At the DFT-r2SCAN level, YbGa4 [I4/mmm] shows a heat of formation of -0.42 eV/atom.
According to r2SCAN+rVV10, Tl2ReBr6 [Fm-3m] has an unsigned on-site spin magnetic moment (Re, w/ SOC) of 1.88 μ_B.
According to r2SCAN+U+rVV10, VBrCl [P3m1] has an energy above the convex hull of 10 meV per atom and a D_calc of 3.91 g cm⁻³.
According to r2SCAN+rVV10, Nb3Se2S4 [P3m1] has a d ln μ/d ln V of the magnetic moment μ of 1.36 and a bulk modulus B of 32.5 GPa.
According to DFT-r2SCAN, Ag5PS4Cl2 [Amm2] (remark: signs depend on the cell's orientation) has an ionic contribution to the Pockels coefficient r33 of -5.90 pm/V, an ionic contribution to the Pockels coefficient r51 of -3.51 pm/V, an ionic contribution to the Pockels coefficient r42 of 1.42 pm/V, an ionic contribution to the Pockels coefficient r23 of 0.73 pm/V and an ionic contribution to the Pockels coefficient r13 of -0.06 pm/V.
At the DD-RSH-CAM level, the O self-interstitial in Cs3LiTi7O16 [P1] shows a (1+/2+) thermodynamic transition level above the valence band edge of 1.60 eV, a (1+/2+) thermodynamic transition level below the conduction band edge of 4.67 eV, a (0/1+) thermodynamic transition level above the valence band edge of 2.71 eV, a (0/1+) thermodynamic transition level below the conduction band edge of 3.56 eV, a (2-/0) thermodynamic transition level above the valence band edge of 3.63 eV and a (2-/0) thermodynamic transition level below the conduction band edge of 2.64 eV.
At the DFT-r2SCAN level, MgZr3 [Fmmm] shows a cell parameter a of 6.274 Å, a cell parameter along the b axis of 6.277 Å, a c of 9.146 Å, a D_calc of 5.495 g cm⁻³, an average nearest-neighbor distance ⟨dNN⟩ of 3.137 Å and an average nearest-neighbor distance around Zr (CN = 12) of 3.170 Å.
According to HSEsol, GeSi2 [P3m1] (+2.4% uniaxial strain along [0001], other dimensions held) has a calculated E_gap of 0.99 eV.
At the DFT-HSE06 level, TiNiGa [P-62m] shows a cell volume per atom of 13.6 Å³/atom. As measured, TiNiGa (P-62m) has a volume of 14.08 Å³/atom (diffraction).
At the r2SCAN+U shifted to the HSE06 gap level, KSn2MoF8 [P-1] shows a direct absorption onset at α = 1 μm⁻¹ of 3.66 eV, a calculated absorption onset relative to the band gap of 0.26 eV, a direct absorption onset at α = 10 μm⁻¹ of 3.70 eV, an α_direct at λ = 589 nm of 0.00 per μm and a limiting efficiency of a 0.5-micrometre-thick solar cell based on the direct absorption spectrum of 0.6 %.
At the EAM (force field) level, Zr3NiCu2Al3 [P-62m] shows a bulk modulus K of 119 GPa.
According to r2SCAN+U shifted to the HSE06 gap, KNa2UF6 [R3] has a refractive index n (λ → ∞) of 1.48, a high-frequency dielectric constant of 2.20, an index of refraction at 589 nm of 1.51, a static electronic birefringence of 0.003, a 589 nm birefringence of 0.003 and a direct absorption onset at α = 1 μm⁻¹ of 3.51 eV.
At the TM level, a neutral vacant In site (next to 6 Ag and 2 In) in Sr3Ag8In3 [C2/m] (28-atom cell) shows a D(E) averaged from about 0.4 eV below to about 0.4 eV above EF of 0.449 states/eV per atom.
According to r2SCAN with HSE06 band edges, a Co substitutional on Ru in NaYRuH6 [F-43m] (remark: further charges may be stable) has a (0/1+) thermodynamic transition level above the valence band edge of 3.12 eV, a (0/1+) thermodynamic transition level below the conduction band edge of 0.83 eV, a (1-/0) thermodynamic transition level above the valence band edge of 3.30 eV and a (1-/0) thermodynamic transition level below the conduction band edge of 0.65 eV.
At the DFT-r2SCAN level, Ca2YZn2 [P4/mbm] shows a width of the energy range where the principal components of Re ε differ in sign of 0.00 eV and an interband ε2 averaged over 800–2500 nm of 38.
At the Boltzmann equation in r2SCAN level, Sc2SiTe [P63/mmc] (temperature: 300) (remark: without scattering by electrons; metallic, and in good metals electrons carry most of the heat; the lattice part leaves out scattering by electrons, so may be too high) shows an average κL at 300 K (BTE, r2SCAN) of 7.95 W/(m K), a κ_lat along the lowest-conductivity axis (T = 300 K, r²SCAN) of 7.70 W/(m K) and a lattice thermal conductivity anisotropy κ_max/κ_min at 300 K (r2SCAN) of 1.05.
At the PBEsol+DMFT at 600 K with a fixed double counting, paramagnetic level, Mg2Co [Fm-3m] shows a PM-state E_gap (DMFT) of 0.0 eV, a DMFT mass enhancement of 2.36, a Sommerfeld constant per formula unit calculated within DMFT of 24.7 mJ/(mol K²), a maximum instantaneous local moment along a single axis (DMFT) of 1.34 μ_B and a largest persistent on-site moment along one axis in the paramagnetic DMFT solution of 0.76 μ_B.
At the DFT-r2SCAN level, CeIrIn [P-62m] shows a plasma frequency ωp of 1.86 eV, a Fermi velocity vF (rms) of 1.58 ×10⁵ m/s, a ρ0λ product of 25.8 ×10⁻¹⁶ Ω m², a plasma frequency along the direction where it is lowest of 1.58 eV, a largest principal value of ωp of 2.32 eV and a figure of merit ρλ along the optimal transport axis of 19.1 ×10⁻¹⁶ Ω m².
According to r2SCAN+rVV10, C11H16Cl2CuN4 [P-1] has a separation of the two highest valence bands in the VBM spin channel of 0.12 eV.
According to DFT-HSE06, C5H6O4S3 [C2/c] has a calculated E_gap of 3.23 eV.
At the DFT-r2SCAN level, W3Al2Si4 [C2] shows a cell volume per atom of 13.9 Å³/atom.
At the DFT-r2SCAN level, Sr3Cu2O4 [R-3m] shows a net spin moment of 0.00 μ_B/atom.
At the DFT-r2SCAN level, TiPdZn6 [P4/mmm] shows a principal component of the electric field gradient at the titanium site of 1.42 ×10²¹ V/m², an electric field gradient asymmetry η at the titanium nucleus of 0.00, a Ti quadrupolar coupling constant CQ (absolute value) of 8.50 MHz, a highest nuclear quadrupole resonance frequency of titanium of 1.82 MHz, a principal component of the electric field gradient at the palladium site of -2.04 ×10²¹ V/m² and an electric field gradient asymmetry η at the palladium nucleus of 0.00.
According to DFT-r2SCAN, InGaIrO6 [P-31c] has a separation of the two highest valence bands in the VBM spin channel of 0.04 eV.
According to DFT-HSE06, NaDyCu2F8 [I422] (remark: 4f levels left out) has a calculated E_gap of 5.61 eV.
At the r2SCAN with spin–orbit coupling level, holes in Rb2NaRhF6 [Fm-3m] (remark: The holes are so heavy that they may hop rather than move in bands, which the calculation assumes) shows a S at carrier concentration 1e+18 cm⁻³ and T = 300 K of 812 μV K⁻¹, a S at carrier concentration 1e+19 cm⁻³ and T = 300 K of 614 μV K⁻¹, a S at carrier concentration 1e+20 cm⁻³ and T = 300 K of 415 μV K⁻¹ and a S at carrier concentration 1e+21 cm⁻³ and T = 300 K of 213 μV K⁻¹.
According to DFT-HSE06, Zr2MnIn [P4/mmm] (at 7.5 GPa) has a cell volume per atom of 19.8 Å³/atom.
At the r2SCAN with HSE06 band edges level, La on Mo's site in La6MoO12 [R-3] (in the growth that favours it most) (remark: further charges may be stable) shows a midgap formation energy of 0.75 eV.
At the PET-MAD-S 1.6 (machine-learned potential) level, RbLiZrF6 [P312] (remark: without LO-TO splitting) shows a maximum zone-center phonon frequency (no LO-TO splitting) of 569 cm-1.
According to the study of doping limits (r2SCAN, against HSE06's band edges), orthorhombic BaSi2 has an n-type dopability limit below the conduction-band minimum (CBM) of -0.623 eV.
At the DFT-HSE06 level, SnGe2C4Si [I-4] shows a D_calc of 5.731 g cm⁻³, an average nearest-neighbor distance ⟨dNN⟩ of 1.954 Å, a cell parameter a of 4.623 Å, a c of 9.224 Å, an average nearest-neighbor distance around Ge (CN = 4) of 1.988 Å and an average nearest-neighbor distance around C (CN = 4) of 2.004 Å.
At the r2SCAN+rVV10 level, Rb3N2F9 [P321] shows a K/G of 2.83, a longitudinal speed of sound of 2.11 km/s, a shear-wave speed cs of 1.03 km/s, an average speed of sound of 1.16 km/s, a θD of 126 K and a lower limit of lattice thermal conductivity of 0.31 W/(m K).